AsSeCl (R3m) by r2SCAN+D3(BJ) → formation energy -0.43 eV atom⁻¹
Ge2ZrF8 (C2/m), sheet, 3 layers by LDA → CBM depth below vacuum 2.96 eV
C8H24Cl2N4 (P21/c) by r2SCAN+rVV10 → energy above hull (E_hull) 87 meV/atom, E_coh per atom 3.97 eV atom⁻¹, theoretical density 1.27 g cm⁻³
AgZn3Ga (Cmcm) by r2SCAN → C11 156 GPa, C12 70.9 GPa, C13 61.3 GPa, C22 159 GPa, C23 57.3 GPa, C33 98.8 GPa
MgZn5Te6 (P3m1) by PBEsol → formation energy -0.46 eV atom⁻¹
ScMgPd2Ga2 (P-3m1) by r2SCAN → average QTAIM atomic volume of Sc 11.3 Å^3, average QTAIM atomic volume of Mg 5.8 Å^3, average QTAIM atomic volume of Pd 23.8 Å^3, average QTAIM atomic volume of Ga 17.9 Å^3
Fr2NaHgF6 (Fm-3m) by r2SCAN → imaginary part of the interband dielectric function at 0.5 eV 0.08, imaginary part of the interband dielectric function at 0.75 eV 0.00, imaginary part of the interband dielectric function at 1 eV 0.00, imaginary part of the interband dielectric function at 1.25 eV 0.28, imaginary part of the interband dielectric function at 1.5 eV 0.73, imaginary part of the interband dielectric function at 2 eV 0.70
LaPd3Rh4O12 (Im-3) by r2SCAN → bulk modulus B 237 GPa
PI3 (P63) by r2SCAN+rVV10 → energy above hull (E_hull) 12 meV/atom, E_coh per atom 2.03 eV atom⁻¹, theoretical density 4.33 g cm⁻³, formation energy per atom including spin-orbit coupling -0.047 eV atom⁻¹ [experimental value: density 4.18 g/cm³ (hexagonal, X-ray density), formation enthalpy -10.9 kcal/mol (hexagonal, 298 K)]
La2CdPtO6 (R-3), uniaxially strained by +2.4% along [1-100] by G0W0+BSE (remark: doubtful) → Eb (lowest direct exciton) 0.836 eV
Mg2Ag3Ga4 (C2/m) by r2SCAN (remark: elastically unstable) → C11 98.4 GPa, C12 53.7 GPa, C13 66.3 GPa, C22 104 GPa, C23 58.4 GPa, C33 93.7 GPa
CsWF6 (C2/c) by r2SCAN+U → energy separation to the next valence band of the same spin 0.00 eV
HfZn3 (R-3m) by r2SCAN → DOS(EF) 0.38 per eV per atom
CaRuIr2Ga4 (R-3m) by r2SCAN → DOS(EF) 0.36 per eV per atom
Zr4RuBi2 (I4/mcm) by r2SCAN → total spin mag. moment incl. SO coupling 0.96 μB per formula unit
Sr2Bi3 (C2/m) by BEEF-vdW → atomic volume 37.4 Å³ per atom [experimental value: Sr2Bi3 (Pnna): volume 35.03 Å³/atom (diffraction)]